Computed values

Sr2HfRuO6 [I4/m, #87] | PBEsol+U | electronic permittivity: 6.51 | ionic permittivity: 17.9 | refractive index: 2.55 | birefringence: 0.062 | reflectance below the gap: 0.191 | electronic polarisability: 19.7 Å³ per formula unit
pyrochlore Bi2Sn2O7 [Fd-3m, #227] | r²SCAN (remark: has imaginary modes) | electronic permittivity: 5.40 | refractive index: 2.32 | birefringence: 0.000 | reflectance below the gap: 0.159 | electronic polarisability: 21.3 Å³ per formula unit | highest polar longitudinal frequency: 648 cm-1
Ca(BF4)2 [C2/m, #12] | r²SCAN | electronic permittivity: 1.82 | ionic permittivity: 2.04 | refractive index: 1.35 | birefringence: 0.014 | reflectance below the gap: 0.022 | electronic polarisability: 7.25 Å³ per formula unit [experiment: Ca(BF4)2 (Pbca): refractive index 1.36 (single crystal, at 589 nm, middle principal value), size of the birefringence 0.002 (single crystal, at 589 nm)]
Al2BiSb [I-42d, #122] | r2SCAN and r2SCAN+rVV10 | electronic permittivity: 12.0 | ionic permittivity: 1.37 | refractive index: 3.47 | birefringence: 0.001 | reflectance below the gap: 0.305 | electronic polarisability: 22.9 Å³ per formula unit
Li3N [P6/mmm, #191] | r²SCAN (remark: has imaginary modes) | electronic permittivity: 5.12 | ionic permittivity: 4.73 | refractive index: 2.26 | birefringence: 0.055 | reflectance below the gap: 0.150 | electronic polarisability: 6.01 Å³ per formula unit [experiment: refractive index 2.12 (at 589 nm)]
AgInTeS4 [Imma, #74] | r²SCAN (remark: has imaginary modes) | electronic permittivity: 9.97 | refractive index: 3.16 | birefringence: 0.464 | reflectance below the gap: 0.269 | electronic polarisability: 29.7 Å³ per formula unit | highest polar longitudinal frequency: 320 cm-1
maricite-type AgMgVO4 | r²SCAN | electronic permittivity: 4.35 | ionic permittivity: 14.2 | refractive index: 2.08 | birefringence: 0.136 | reflectance below the gap: 0.124 | electronic polarisability: 10.5 Å³ per formula unit
rhombohedral BiFeO3 | HSE06, on the structure from r2SCAN+U | electronic permittivity: 6.31
CaLaNS [R3m] | HSE | electronic permittivity: 5.83 | refractive index: 2.42 | birefringence: 0.114 | reflectance below the gap: 0.172 | electronic polarisability: 12.2 Å³ per formula unit
RuIn3 [P42/mnm, #136] | r²SCAN | electronic permittivity: 21.8 | ionic permittivity: 14.3 | refractive index: 4.66 | birefringence: 0.006 | reflectance below the gap: 0.419 | electronic polarisability: 18.8 Å³ per formula unit
Ba3YIrO6 [R-3c, #167] | HSE | electronic permittivity: 4.39 | refractive index: 2.10 | birefringence: 0.127 | reflectance below the gap: 0.125 | electronic polarisability: 22.5 Å³ per formula unit
AgC2N3 [P3121] | HSE | electronic permittivity: 3.61 | refractive index: 1.90 | birefringence: 0.604 | reflectance below the gap: 0.096 | electronic polarisability: 8.89 Å³ per formula unit
Li6CuB4O10 [P-1, #2] | HSE | electronic permittivity: 2.58 | refractive index: 1.61 | birefringence: 0.156 | reflectance below the gap: 0.054 | electronic polarisability: 16.4 Å³ per formula unit
skutterudite CeFe4P12 | r²SCAN | electronic permittivity: 22.6 | ionic permittivity: 15.1 | refractive index: 4.75 | birefringence: 0.000 | reflectance below the gap: 0.425 | electronic polarisability: 49.0 Å³ per formula unit [experiment: electronic permittivity 31 (filled skutterudite, cubic, single crystal, infrared reflectance with Kramers-Kronig analysis)]
KBaVO4 [Pnma, #62] | HSE | electronic permittivity: 3.09 | refractive index: 1.76 | birefringence: 0.035 | reflectance below the gap: 0.076 | electronic polarisability: 11.7 Å³ per formula unit
ThOS [P4/nmm, #129] | r²SCAN | electronic permittivity: 6.70 | ionic permittivity: 18.0 | refractive index: 2.59 | birefringence: 0.082 | reflectance below the gap: 0.196 | electronic polarisability: 8.37 Å³ per formula unit